According to HSE12, the (100) face of cesium tetrabromogallate (CsGaBr₄) (space group Pnma) (6.1 Å film) has a calculated direct gap E_g,dir of 5.582 eV.

At the TASK level, bcc argon (space group Im-3m) shows a calculated direct gap E_g,dir of 13.18 eV. Experimentally, Ar (solid, Fm-3m) has a band gap of 14.3 eV (solid, not at room temperature).

According to DFT (LDA), ordered YSc₀.₅In₀.₅N₂ (space group Pmmm) has a calculated direct gap E_g,dir of 0.597 eV.

According to rVV10, C₁₂H₄N₂Te₂ (space group P-1) has a calculated direct gap E_g,dir of 0.479 eV.

At the HSE06+D3(BJ) level, As₃PTe₆ (space group Pm) shows a calculated direct gap E_g,dir of 0.176 eV.

At the GW (G0W0 from HSE06) level, the rubidium thallium iodide Rb₂TlI₃ (space group Immm) (-0.75% biaxial strain in the (001) plane) shows a calculated direct gap E_g,dir of 5.529 eV.

According to HISS, silicon monotelluride (SiTe) (space group Cmc2₁) has a calculated direct gap E_g,dir of 1.369 eV.

At the rev-vdW-DF2 level, carbon bisulfide (CS₂) (space group Pa-3) shows a calculated direct gap E_g,dir of 3.123 eV.

At the DFT-HSE06 level, the barium hafnium oxide Ba₄Hf₃O₁₀ (space group I4/mmm) (+1.5% shear strain between [100] and [001]) shows a calculated direct gap E_g,dir of 5.281 eV, a strain energy of 0.720 meV atom⁻¹ and a shear stress component of 0.997 GPa.

According to DD-r²SCANH, the cesium cadmium cobalt hydride CsCdCoH₆ (space group P312) (at 12 GPa) has a calculated direct gap E_g,dir of 4.767 eV.

At the DD-RSH-CAM level, Ge₂N₂O (space group Cmc2₁) shows a calculated direct gap E_g,dir of 5.882 eV.

According to DFT-HSE06, BaCdOS (space group P63mc) has a calculated direct gap E_g,dir of 3.041 eV.

According to DFT-HSE06, the rubidium lithium magnesium selenide RbLiMgSe₂ (space group I-4m2) has a calculated direct gap E_g,dir of 3.715 eV.

At the DFT-HSE06 level, ordered Ga₁.₅Al₀.₅NP (space group Cm) (+0.75% uniaxial strain along [010]) shows a calculated direct gap E_g,dir of 0.949 eV, a strain energy of 0.549 meV atom⁻¹ and an applied uniaxial stress (σ > 0 for tension) of 1.513 GPa.

At the RS-DDH level, B2AlP2As (space group I-4m2) shows a calculated direct gap E_g,dir of 1.349 eV.

At the DFT-r2SCAN level, HgZnTe2 (space group P3m1) shows a calculated direct gap E_g,dir of 0.379 eV.

According to DFT-r2SCAN, NOSb (space group Cc) (+1% biaxial strain in the (001) plane, other dimensions held) has a calculated direct gap E_g,dir of 2.133 eV.

According to DFT-HSE06, MgZnSSe (space group R3m) (-2.4% biaxial strain in the (10-10) plane) has a calculated direct gap E_g,dir of 3.042 eV.

At the DFT-PBEsol level, alpha-germanium(II) selenide (space group Pnma) (+1% uniaxial strain along [010]) shows a calculated direct gap E_g,dir of 0.809 eV. When unstrained GeSe (orthorhombic layered, Pnma) is measured, the smallest direct gap is 1.21 eV (300 K, photoreflectance).

At the DD-r²SCANH level, Al₂GeSe (space group I-42d) shows a calculated direct gap E_g,dir of 2.122 eV.

At the r²SCANh level, the cadmium tin sulfide CdSnS₃ (space group R-3) shows a calculated direct gap E_g,dir of 1.795 eV.

According to DFT-HSE06, Ca₂IP (space group P-3m1) has a calculated direct gap E_g,dir of 2.185 eV.

According to SCAN+rVV10, ClSbSe (space group P6₃mc) has a calculated direct gap E_g,dir of 1.064 eV.

According to sX-LDA, ordered AlP₀.₅As₀.₅ (space group R-3m) has a calculated direct gap E_g,dir of 0.896 eV.

According to r²SCANh, ordered Rb₂NaP₀.₅As₀.₅ (space group P-6m2) (on the lattice of K4Na2PAs) has a calculated direct gap E_g,dir of 1.240 eV.

According to DFT-PBEsol, K3ScF6 (space group I4/m) has a calculated direct gap E_g,dir of 6.712 eV.

According to DFT-HSE06, LiHfRhSn (space group F-43m) has a calculated direct gap E_g,dir of 2.332 eV.

According to DFT-HSE06, BaCuLaS₂Se (space group Cmcm) (+1.5% biaxial strain in the (100) plane) has a calculated direct gap E_g,dir of 2.264 eV.

According to rVV10, BaSI (space group Immm) has a calculated direct gap E_g,dir of 2.261 eV.

At the DFT-HSE06 level, Cu2HgHfS3Se (space group Cm) shows a calculated direct gap E_g,dir of 1.714 eV.

According to DFT-HSE06, PbSe₃TeZn₃ (space group Pmm2) (on the lattice of PbCd3Se3Te) has a calculated direct gap E_g,dir of 2.130 eV.

At the DFT-HSE06 level, Cd₃SSe₅Sn₃ (space group P3m1) (on the lattice of Pb3Cd3SSe5) shows a calculated direct gap E_g,dir of 1.460 eV.